First-principles data

PdPtAu2 (R3m) by r2SCAN -> E_above_hull 67 meV atom⁻¹, cohesive energy per atom 4.17 eV per atom, DOS at the Fermi level 0.51 per eV per atom, γ_band 4.84 mJ/(mol K²), crystallographic density Dx 17.75 g/cm3, DFT+SOC formation energy -0.020 eV per atom
Ti5RuRh4 (P4/mmm) by r2SCAN -> E_above_hull 33 meV atom⁻¹, cohesive energy per atom 5.93 eV per atom, DOS at the Fermi level 0.98 per eV per atom, γ_band 23.1 mJ/(mol K²), crystallographic density Dx 8.51 g/cm3
tetragonal Ag1 Rh2 Zn9 (P4/mmm, tetragonal) by r2SCAN -> E_above_hull 30 meV atom⁻¹, cohesive energy per atom 2.50 eV per atom, DOS at the Fermi level 0.29 per eV per atom, γ_band 8.2 mJ/(mol K²), crystallographic density Dx 8.99 g/cm3
hexagonal YbCu₅ by r2SCAN -> E_above_hull 0.0 meV atom⁻¹, cohesive energy per atom 3.75 eV per atom, DOS at the Fermi level 0.64 per eV per atom, γ_band 9.00 mJ/(mol K²), crystallographic density Dx 9.39 g/cm3, DFT+SOC formation energy -0.176 eV per atom [measured: YbCu5 (C15b (AuBe5 type), F-43m): Sommerfeld coefficient 550.2 mJ/(mol K²)]
Nb7W (I4/mmm) by r2SCAN -> E_above_hull 7 meV atom⁻¹, cohesive energy per atom 6.63 eV per atom, DOS at the Fermi level 1.21 per eV per atom, γ_band 22.72 mJ/(mol K²), crystallographic density Dx 9.78 g/cm3, DFT+SOC formation energy -0.004 eV per atom
Pd2CuIn3 (P4/mmm) by r2SCAN -> E_above_hull 110 meV atom⁻¹, cohesive energy per atom 3.57 eV per atom, DOS at the Fermi level 0.31 per eV per atom, γ_band 4.38 mJ/(mol K²), crystallographic density Dx 9.98 g/cm3
monoclinic Ag3 F6 I2 Si1 (C2/m, monoclinic) by r2SCAN -> E_above_hull 36 meV atom⁻¹, cohesive energy per atom 3.62 eV per atom, DOS at the Fermi level 0.38 per eV per atom, γ_band 10.8 mJ/(mol K²), crystallographic density Dx 5.41 g/cm3, DFT+SOC formation energy -1.863 eV per atom
tetragonal Al2 Ru1 (I4/mmm, tetragonal) by r2SCAN -> E_above_hull 20 meV atom⁻¹, cohesive energy per atom 5.24 eV per atom, DOS at the Fermi level 0.04 per eV per atom, γ_band 0.24 mJ/(mol K²), crystallographic density Dx 6.26 g/cm3 [measured: Al2 Ru1 (Fddd): density 6.206 g/cm³ (X-ray)]
Zr2FeRu5B2 (P4/mbm) by r2SCAN -> E_above_hull 0.0 meV atom⁻¹, cohesive energy per atom 6.57 eV per atom, DOS at the Fermi level 0.43 per eV per atom, γ_band 10.1 mJ/(mol K²), crystallographic density Dx 9.62 g/cm3
monoclinic Cu2 La5 Ni5 (C2/m, monoclinic) by r2SCAN -> E_above_hull 44 meV atom⁻¹, cohesive energy per atom 4.43 eV per atom, DOS at the Fermi level 0.70 per eV per atom, γ_band 19.9 mJ/(mol K²), crystallographic density Dx 7.32 g/cm3
orthorhombic Ba3 Br2 P1 (Fddd, orthorhombic) by r2SCAN+rVV10 -> E_above_hull 0.0 meV atom⁻¹, cohesive energy per atom 4.09 eV per atom, DOS at the Fermi level 0.37 per eV per atom, γ_band 5.22 mJ/(mol K²), crystallographic density Dx 4.66 g/cm3
orthorhombic Ga4 Sr3 (Cmcm, orthorhombic) by r2SCAN -> E_above_hull 122 meV atom⁻¹, cohesive energy per atom 2.81 eV per atom, DOS at the Fermi level 0.55 per eV per atom, γ_band 9.10 mJ/(mol K²), crystallographic density Dx 4.68 g/cm3
trigonal Ga2 Ti7 (P3̄m1, trigonal) by r2SCAN -> E_above_hull 46 meV atom⁻¹, cohesive energy per atom 4.54 eV per atom, DOS at the Fermi level 0.96 per eV per atom, γ_band 20.25 mJ/(mol K²), crystallographic density Dx 5.31 g/cm3
monoclinic La4 P1 Sb1 Se2 (P2/m, monoclinic) by r2SCAN+rVV10 -> E_above_hull 32 meV atom⁻¹, cohesive energy per atom 5.57 eV per atom, DOS at the Fermi level 0.41 per eV per atom, γ_band 7.76 mJ/(mol K²), crystallographic density Dx 6.06 g/cm3, DFT+SOC formation energy -1.992 eV per atom
orthorhombic Cs2 I1 Te1 (Cmcm, orthorhombic) by r2SCAN+rVV10 -> E_above_hull 79 meV atom⁻¹, cohesive energy per atom 2.75 eV per atom, DOS at the Fermi level 0.08 per eV per atom, γ_band 0.76 mJ/(mol K²), crystallographic density Dx 4.71 g/cm3, DFT+SOC formation energy -1.368 eV per atom
Fe6Al2C (P4/mmm) by r2SCAN -> E_above_hull 87 meV atom⁻¹, cohesive energy per atom 4.83 eV per atom, DOS at the Fermi level 0.42 per eV per atom, γ_band 8.91 mJ/(mol K²), crystallographic density Dx 6.41 g/cm3
BaLa4 (I4/mmm) by r2SCAN -> E_above_hull 43 meV atom⁻¹, cohesive energy per atom 3.51 eV per atom, DOS at the Fermi level 1.07 per eV per atom, γ_band 12.55 mJ/(mol K²), crystallographic density Dx 5.37 g/cm3
tetragonal As2 La1 Pt2 (P4/nmm, tetragonal) by r2SCAN -> E_above_hull 70 meV atom⁻¹, cohesive energy per atom 5.23 eV per atom, DOS at the Fermi level 0.26 per eV per atom, γ_band 3.10 mJ/(mol K²), crystallographic density Dx 11.38 g/cm3, DFT+SOC formation energy -1.006 eV per atom
monoclinic Ir1 La1 Si1 (P2₁/c, monoclinic) by r2SCAN -> E_above_hull 53 meV atom⁻¹, cohesive energy per atom 6.29 eV per atom, DOS at the Fermi level 0.35 per eV per atom, γ_band 2.49 mJ/(mol K²), crystallographic density Dx 9.13 g/cm3, DFT+SOC formation energy -1.036 eV per atom [measured: Ir1 La1 Si1 (P213): Sommerfeld coefficient 2.799 mJ/(mol K²) (at a low temperature, from the heat capacity, on a polycrystal)]
rhombohedral Ag1 Ca4 Na1 Sn2 (R3̄m, rhombohedral) by r2SCAN -> E_above_hull 4 meV atom⁻¹, cohesive energy per atom 2.94 eV per atom, DOS at the Fermi level 0.13 per eV per atom, γ_band 2.48 mJ/(mol K²), crystallographic density Dx 3.91 g/cm3, DFT+SOC formation energy -0.587 eV per atom
orthorhombic Pd3 Pt1 V2 (Pmm2, orthorhombic) by r2SCAN -> E_above_hull 11 meV atom⁻¹, cohesive energy per atom 4.95 eV per atom, DOS at the Fermi level 0.59 per eV per atom, γ_band 8.40 mJ/(mol K²), crystallographic density Dx 11.81 g/cm3, DFT+SOC formation energy -0.395 eV per atom
monoclinic Mg3 Sn7 (C2/m, monoclinic) by r2SCAN -> E_above_hull 180 meV atom⁻¹, cohesive energy per atom 2.73 eV per atom, DOS at the Fermi level 0.46 per eV per atom, γ_band 10.9 mJ/(mol K²), crystallographic density Dx 5.97 g/cm3, DFT+SOC formation energy 0.066 eV per atom
hexagonal In3 Ir1 Sc3 Sn2 (P6̄2m, hexagonal) by r2SCAN -> E_above_hull 22 meV atom⁻¹, cohesive energy per atom 4.25 eV per atom, DOS at the Fermi level 0.31 per eV per atom, γ_band 6.48 mJ/(mol K²), crystallographic density Dx 7.58 g/cm3, DFT+SOC formation energy -0.596 eV per atom
SrPd6Ga12 (R-3m) by r2SCAN -> E_above_hull 48 meV atom⁻¹, cohesive energy per atom 3.69 eV per atom, DOS at the Fermi level 0.21 per eV per atom, γ_band 9.5 mJ/(mol K²), crystallographic density Dx 7.91 g/cm3
hexagonal Bi5 La3 Y1 (P6₃/mcm, hexagonal) by r2SCAN+rVV10 -> E_above_hull 38 meV atom⁻¹, cohesive energy per atom 4.40 eV per atom, DOS at the Fermi level 0.37 per eV per atom, γ_band 7.74 mJ/(mol K²), crystallographic density Dx 9.13 g/cm3, DFT+SOC formation energy -1.105 eV per atom
Y4Cu3Zn (Pmmm) by r2SCAN -> E_above_hull 18 meV atom⁻¹, cohesive energy per atom 3.96 eV per atom, DOS at the Fermi level 0.55 per eV per atom, γ_band 10.40 mJ/(mol K²), crystallographic density Dx 5.99 g/cm3
tetragonal N1 Zr2 (I4₁/amd, tetragonal) by r2SCAN -> E_above_hull 5 meV atom⁻¹, cohesive energy per atom 6.76 eV per atom, DOS at the Fermi level 0.41 per eV per atom, γ_band 2.91 mJ/(mol K²), crystallographic density Dx 6.62 g/cm3
tetragonal Ca2 Ge1 P3 Pd4 (P4̄m2, tetragonal) by r2SCAN -> E_above_hull 96 meV atom⁻¹, cohesive energy per atom 4.26 eV per atom, DOS at the Fermi level 0.50 per eV per atom, γ_band 11.7 mJ/(mol K²), crystallographic density Dx 6.37 g/cm3
trigonal Mg1 Pd2 Si2 Sr1 (P3̄m1, trigonal) by r2SCAN -> E_above_hull 14 meV atom⁻¹, cohesive energy per atom 4.20 eV per atom, DOS at the Fermi level 0.39 per eV per atom, γ_band 5.46 mJ/(mol K²), crystallographic density Dx 5.43 g/cm3
FeRh4Si2 (R-3m) by r2SCAN -> E_above_hull 0.0 meV atom⁻¹, cohesive energy per atom 5.79 eV per atom, DOS at the Fermi level 0.30 per eV per atom, γ_band 4.97 mJ/(mol K²), crystallographic density Dx 9.11 g/cm3
trigonal Mo1 O6 Ta1 V1 (P3̄1c, trigonal) by r2SCAN+U -> E_above_hull 74 meV atom⁻¹, DOS at the Fermi level 0.03 per eV per atom, γ_band 0.63 mJ/(mol K²), crystallographic density Dx 7.06 g/cm3, DFT+SOC formation energy -2.580 eV per atom
tetragonal Ge1 Mg3 Pt12 (P4/mmm, tetragonal) by r2SCAN -> E_above_hull 21 meV atom⁻¹, cohesive energy per atom 5.36 eV per atom, DOS at the Fermi level 0.82 per eV per atom, γ_band 30.7 mJ/(mol K²), crystallographic density Dx 17.04 g/cm3, DFT+SOC formation energy -0.502 eV per atom